DFT results

r²SCAN predicts that ScTi3 (Cmcm, no. 63) has a net moment of 0.00 μB/atom.
r2SCAN+D3(BJ)-ATM predicts that CsI2Cl (R-3m, no. 166) has a mean electronic relative permittivity of 4.461 and a long-wavelength refractive index (mean over directions) of 2.112.
r2SCAN+U gives Ca2NiTeO6 (P21/c, no. 14) (at 600 K) a frequency below which heat is carried in 100 nm grains (50%) of 85 cm-1 and a frequency below which heat is carried in 100 nm grains (90%) of 216 cm-1.
HSE06 with spin–orbit coupling gives InGeTe3 (R-3, no. 148) a undoped Seebeck coefficient (a, 600 K) of 0 μV/K, a undoped Seebeck coefficient (a, 900 K) of -89 μV/K, a undoped Seebeck coefficient (c, 600 K) of -761 μV/K and a undoped Seebeck coefficient (c, 900 K) of -402 μV/K.
r²SCAN gives fcc Th a bulk modulus of 56 GPa. Experimentally, it has a bulk modulus of 54 GPa (isothermal, piston-cylinder compression).
SCAN predicts that beta-Ti3Au (Pm-3n, no. 223) has a spin moment of Ti of 0.00 μB.
r2SCAN with spin–orbit coupling predicts that C15H8ClFO2 (P-1, no. 2) has a valence spin splitting of 0.00 meV, a valence spin splitting coefficient α of 0.00 eV Å, a conduction spin splitting of 0.00 meV and a conduction spin splitting coefficient α of 0.00 eV Å.
r2SCAN+rVV10 with HSE06 band edges predicts that I-42d CuGaS2(101) on P-3m1 SnS2(0001) has a valence offset (film less substrate) of 1.41 eV and a conduction offset (film less substrate) of 1.31 eV.
r2SCAN+rVV10 predicts that ordered SnTe0.5Se0.5 (R-3m, no. 166) has a volume of 29.1 Å³/atom.
r²SCAN gives Gd3CuGeS7 (P63, no. 173) a quadrupole coupling size (Cu) of 46.5 MHz, a highest NQR line (Cu) of 23.2 MHz, a field gradient Vzz (Ge) of -2.16 ×10²¹ V/m², a field gradient's asymmetry (Ge) of 0.00, a quadrupole coupling size (Ge) of 10.2 MHz and a highest NQR line (Ge) of 1.71 MHz.
r²SCAN gives Ba3Al2N4 (Pnna, no. 52) (at 300 K) a lattice thermal conductivity within one 100 nm grain (a) of 1.4 W/(m K), a lattice thermal conductivity within one 100 nm grain (b) of 5.2 W/(m K) and a lattice thermal conductivity within one 100 nm grain (c) of 1.3 W/(m K).
r2SCAN with HSE06 band edges gives Va_Sr in Sr2(NO3)(OH)3 (P-62m, no. 189) (in equilibrium with the phases into which the crystal would decompose) a formation energy with Fermi level at valence band top (charge +1) of 2.67 eV, a formation energy with Fermi level at valence band top (charge -1) of 5.79 eV and a formation energy with Fermi level at valence band top (charge -2) of 8.18 eV.
HSE predicts that N_S in ordered ZnTe0.8S0.2 (Imm2, no. 44) has a transition level above valence band (0/-1) of 0.05 eV and a transition level below conduction band (0/-1) of 1.92 eV.
LAK predicts that In5GaAs3Sb3 (Pmm2, no. 25) has a median energy of the optical transitions of 3.685 eV.
rigid-ion Morse (force field) gives CaSnO3 (R-3, no. 148) (-3% uniaxial strain along [11-20]) (remark: without LO-TO splitting) a top optical phonon of 743 cm-1.
HSE predicts that ZnCdSn3O8 (Cm, no. 8) (remark: doubtful: the cell and its end members may not have kept one structure) has an energy of mixing from Cd2Sn3O8 and Zn2Sn3O8 in the C2/m structure of 8.289 meV/atom.
r2SCAN+rVV10 predicts that Fd-3m TiW(111) [bcc (111)] on Pm-3m NdB6(111) has a work of separation of 3.39 J/m², a shortest distance across of 2.22 Å and a contact potential of -0.64 eV.
HSE gives CaZrN2 (R-3m, no. 166) (at 4.5 GPa) a calculated smallest direct gap of 2.105 eV.
r²SCAN predicts that SrAg2InAl (Imm2, no. 44) has an absorption of a small sphere in water (400 to 700 nm) of 25 μm²/μm³ and an absorption of a small sphere in water (700 to 1350 nm) of 4.6 μm²/μm³.
r²SCAN predicts that Mg2MoO4(SeO3) (P21, no. 4) (at 300 K) has a lattice thermal conductivity within one 100 nm grain (a) of 1.8 W/(m K), a lattice thermal conductivity within one 100 nm grain (b) of 1.5 W/(m K) and a lattice thermal conductivity within one 100 nm grain (c) of 1.6 W/(m K).
GGA-PBEsol predicts that a LaAu3Ge(010) slab (Cm, no. 8) (9.7 Å film) has a density of states within about 0.2 eV of the Fermi level of 0.397 states/eV per atom.
r2SCAN+rVV10 predicts that CsFe2S3 (Cmcm) has an electron mass (along c) of 12 m_e, an electron mass (along a) of 17 m_e and an electron mass (along b) of 24 m_e.
r2SCAN+rVV10 gives C30H40CoN6 (P-1, no. 2) a site moments (Co) of 0.88 μB.
r²SCAN gives Y6Ru2Ga (Immm, no. 71) a permittivity at 633 nm (ε1) of -0.99 and a permittivity at 633 nm (ε2) of 22.
r²SCAN gives CsCl-type TiCu a volume of 14.4 Å³/atom. As measured, TiCu (P4/mmm) has a volume of 14.08 Å³/atom (diffraction).
PBEsol+DMFT at 600 K with a fixed double counting, paramagnetic gives VMnCoGa (F-43m, no. 216) (double counting: fixed, bands: pbesol, kelvin: 600) a paramagnet's gap by DMFT of 0.0 eV, a lasting local moment by DMFT of 0.23 μB and a largest instantaneous local moment along one axis by DMFT of 1.97 μB.
HSE predicts that NaNpN2 (C2/m, no. 12) has a calculated band gap of 2.89 eV.
r²SCAN gives Sc4Au3In (R-3m, no. 166) (remark: without LO-TO splitting) a top optical phonon of 220 cm-1.
r2SCAN+rVV10 with HSE06 band edges predicts that interstitial Mo in WMoSe4 (Cmm2) (in the growth that favours it most) has a formation energy with Fermi level at valence band top (charge -2) of 7.63 eV and a formation energy with Fermi level at valence band top (charge -3) of 9.74 eV.
r²SCAN predicts that Ni2RhInB (P4/mmm, no. 123) has a quadrupole coupling size (B) of 0.100 MHz and a highest NQR line (B) of 0.050 MHz.
r2SCAN+rVV10 gives a 2D form of MnPtSe4 (C2/m, no. 12) (1 layer) (remark: not the ground state) a cleavage energy of 0.35 J/m2.
the Boltzmann equation for a metal (on r2SCAN's electron-phonon coupling, with PBEsol's spin-orbit correction) gives PtTl2 (I4/mcm) a mean free path of electrons at 300 K in r2SCAN, with any correction for spin-orbit coupling of 3.7 nm, a phonon-limited resistivity at 300 K in r2SCAN, with any correction for spin-orbit coupling of 54.31 μΩ cm, a resistivity at 300 K of a square wire 8 nm wide in r2SCAN, with any correction for spin-orbit coupling of 67.0 μΩ cm, a Drude lifetime of the electrons at 300 K in r2SCAN, with any correction for spin-orbit coupling of 4.5 fs, a ratio of the highest to the lowest resistivity by direction of 1.54 and a phonon-limited resistivity at 300 K along the best direction of 47.97 μΩ cm.